Calculated properties

Crystal; Space group; Method; Result; experiment
NaCrBr3; P-1; r2SCAN+rVV10; calculated lowest direct bandgap 1.19 eV; -
Sr3Ti2Ta2O12; R32; hybrid DFT (HSE06); calculated lowest direct bandgap 3.54 eV; -
ZrCl4 (zirconium tetrachloride); C2/m; r2SCAN+rVV10; calculated lowest direct bandgap 3.54 eV; -
CuSe2Br; P21/c; HSEsol; "calculated lowest direct bandgap 2.02 eV; theoretical density 4.95 g/cm3; energy above the convex hull of competing phases -17 meV per atom"; -
KNaSO4; Ama2; hybrid DFT (HSE06); "calculated lowest direct bandgap 6.71 eV; theoretical density 2.38 g/cm3"; -
CsBaBi; Pnma; hybrid DFT (HSE06); calculated lowest direct bandgap 1.35 eV; -
MnBr2; P-31m; r2SCAN+rVV10; calculated lowest direct bandgap 2.87 eV; MnBr2 (P-3m1): band gap 5.1 eV (film, 2 layers, 1.7 K, scanning tunnelling spectroscopy)
RbTaF6 (rubidium hexafluorotantalate); Fm-3m; hybrid DFT (HSE06); calculated lowest direct bandgap 8.79 eV; -
IrPS; Pmn21; hybrid DFT (HSE06); calculated lowest direct bandgap 2.92 eV; -
YOCl (yttrium oxychloride); R-3m; hybrid DFT (HSE06); calculated lowest direct bandgap 6.29 eV; -
SrB3PO8; P212121; DFT (r2SCAN); calculated lowest direct bandgap 6.69 eV; -
LiVO2(OH)2; Fdd2; DFT (r2SCAN); calculated lowest direct bandgap 3.64 eV; -
Cs2MgSn4; F-43m; hybrid DFT (HSE06); calculated lowest direct bandgap 1.25 eV; -
RbLi4F5; Amm2; DFT (PBE); calculated lowest direct bandgap 6.83 eV; -
CaHBr (calcium hydride bromide); P4/nmm; hybrid DFT (HSE06); calculated lowest direct bandgap 5.19 eV; -
Cu2Ga3Se4Br3; Pm; hybrid DFT (HSE06); calculated lowest direct bandgap 1.84 eV; -